Computed values

Calculations on Ga2In6O8Pt (No. 225) with r2SCAN yield a Pugh's ductility index (B/G) of 2.43, a longitudinal speed of sound of 5.43 km/s, a speed of sound (transverse waves) of 2.80 km/s, a mean sound velocity v_m of 3.14 km/s, a Debye temperature T_D of 380 K and an amorphous limit of the lattice thermal conductivity of 1.0 W/m-K.
With r2SCAN, we obtain for Au2SrZn3 (No. 191) (remark: metallic, and in good metals electrons carry most of the heat) a Pugh's ductility index (B/G) of 2.65, a longitudinal speed of sound of 3.56 km/s, a speed of sound (transverse waves) of 1.78 km/s, a mean sound velocity v_m of 2.00 km/s, a Debye temperature T_D of 222 K and an amorphous limit of the lattice thermal conductivity of 0.55 W/m-K.
Calculations on Al3Ca3Pt (No. 12) with r2SCAN (remark: metallic, and in good metals electrons carry most of the heat) yield a Pugh's ductility index (B/G) of 1.99, a longitudinal speed of sound of 4.59 km/s, a speed of sound (transverse waves) of 2.52 km/s, a mean sound velocity v_m of 2.81 km/s, a Debye temperature T_D of 286 K and an amorphous limit of the lattice thermal conductivity of 0.63 W/m-K.
With r2SCAN, we obtain for LaY4P5 (Immm) (remark: metallic, and in good metals electrons carry most of the heat) a Pugh's ductility index (B/G) of 1.45, a longitudinal speed of sound of 6.06 km/s, a speed of sound (transverse waves) of 3.63 km/s, a mean sound velocity v_m of 4.02 km/s, a Debye temperature T_D of 415 K and an amorphous limit of the lattice thermal conductivity of 0.89 W/m-K.
With r2SCAN+U+rVV10, we obtain for titanium(III) oxychloride (TiOCl) (No. 59) a Pugh's ductility index (B/G) of 1.50, a longitudinal speed of sound of 5.00 km/s, a speed of sound (transverse waves) of 2.97 km/s, a mean sound velocity v_m of 3.29 km/s, a Debye temperature T_D of 380 K and an amorphous limit of the lattice thermal conductivity of 0.92 W/m-K. When TiOCl (low-temperature dimerised phase, P21/m) is measured, the Debye temperature is 210 K (single crystal, calorimetric, relaxation calorimetry).
Calculations on SrSc5In3 (P63/mcm) with r2SCAN (remark: metallic, and in good metals electrons carry most of the heat) yield a Pugh's ductility index (B/G) of 1.54, a longitudinal speed of sound of 4.72 km/s, a speed of sound (transverse waves) of 2.78 km/s, a mean sound velocity v_m of 3.08 km/s, a Debye temperature T_D of 315 K and an amorphous limit of the lattice thermal conductivity of 0.67 W/m-K.
Calculations on Cl2F2MnRb2 (No. 139) with r2SCAN+U yield a Pugh's ductility index (B/G) of 2.08, a longitudinal speed of sound of 3.74 km/s, a speed of sound (transverse waves) of 2.02 km/s, a mean sound velocity v_m of 2.26 km/s, a Debye temperature T_D of 238 K and an amorphous limit of the lattice thermal conductivity of 0.54 W/m-K.
With r2SCAN, we obtain for Hf3PtCu2 (P-3m1) (remark: metallic, and in good metals electrons carry most of the heat) a Pugh's ductility index (B/G) of 4.45, a longitudinal speed of sound of 3.75 km/s, a speed of sound (transverse waves) of 1.56 km/s, a mean sound velocity v_m of 1.76 km/s, a Debye temperature T_D of 203 K and an amorphous limit of the lattice thermal conductivity of 0.57 W/m-K.
Calculations on MoO6TiZr (No. 7) with r2SCAN+U yield a Pugh's ductility index (B/G) of 2.23, a longitudinal speed of sound of 8.26 km/s, a speed of sound (transverse waves) of 4.38 km/s, a mean sound velocity v_m of 4.89 km/s, a Debye temperature T_D of 642 K and an amorphous limit of the lattice thermal conductivity of 1.8 W/m-K.
Calculations on rock-salt germanium selenide with r2SCAN yield a Pugh's ductility index (B/G) of 1.26, a longitudinal speed of sound of 4.76 km/s, a speed of sound (transverse waves) of 2.96 km/s, a mean sound velocity v_m of 3.26 km/s, a Debye temperature T_D of 346 K and an amorphous limit of the lattice thermal conductivity of 0.75 W/m-K.
With r2SCAN, we obtain for Lu6Cu23 (Fm-3m) (remark: metallic, and in good metals electrons carry most of the heat) a Pugh's ductility index (B/G) of 2.76, a longitudinal speed of sound of 4.19 km/s, a speed of sound (transverse waves) of 2.07 km/s, a mean sound velocity v_m of 2.33 km/s, a Debye temperature T_D of 284 K and an amorphous limit of the lattice thermal conductivity of 0.78 W/m-K.
Calculations on P5Sb (No. 8) with r2SCAN+rVV10 yield a Pugh's ductility index (B/G) of 1.40, a longitudinal speed of sound of 3.75 km/s, a speed of sound (transverse waves) of 2.27 km/s, a mean sound velocity v_m of 2.51 km/s, a Debye temperature T_D of 261 K and an amorphous limit of the lattice thermal conductivity of 0.57 W/m-K.
Calculations on C17H14O3 (Cmc21) with r2SCAN+rVV10 yield a Pugh's ductility index (B/G) of 2.18, a longitudinal speed of sound of 3.66 km/s, a speed of sound (transverse waves) of 1.95 km/s, a mean sound velocity v_m of 2.18 km/s, a Debye temperature T_D of 314 K and an amorphous limit of the lattice thermal conductivity of 0.98 W/m-K.
With r2SCAN+rVV10, we obtain for Zn2SnSe4 (I-4) a Pugh's ductility index (B/G) of 1.79, a longitudinal speed of sound of 3.75 km/s, a speed of sound (transverse waves) of 2.12 km/s, a mean sound velocity v_m of 2.36 km/s, a Debye temperature T_D of 240 K and an amorphous limit of the lattice thermal conductivity of 0.52 W/m-K.
With r2SCAN+rVV10, we obtain for BaSrZnSe3 (Pnma) a Pugh's ductility index (B/G) of 1.78, a longitudinal speed of sound of 3.90 km/s, a speed of sound (transverse waves) of 2.21 km/s, a mean sound velocity v_m of 2.46 km/s, a Debye temperature T_D of 241 K and an amorphous limit of the lattice thermal conductivity of 0.50 W/m-K.
Calculations on Sr2Au3Ga4Si2 (Cmmm) with r2SCAN (remark: metallic, and in good metals electrons carry most of the heat) yield a Pugh's ductility index (B/G) of 2.35, a longitudinal speed of sound of 3.89 km/s, a speed of sound (transverse waves) of 2.03 km/s, a mean sound velocity v_m of 2.27 km/s, a Debye temperature T_D of 245 K and an amorphous limit of the lattice thermal conductivity of 0.58 W/m-K.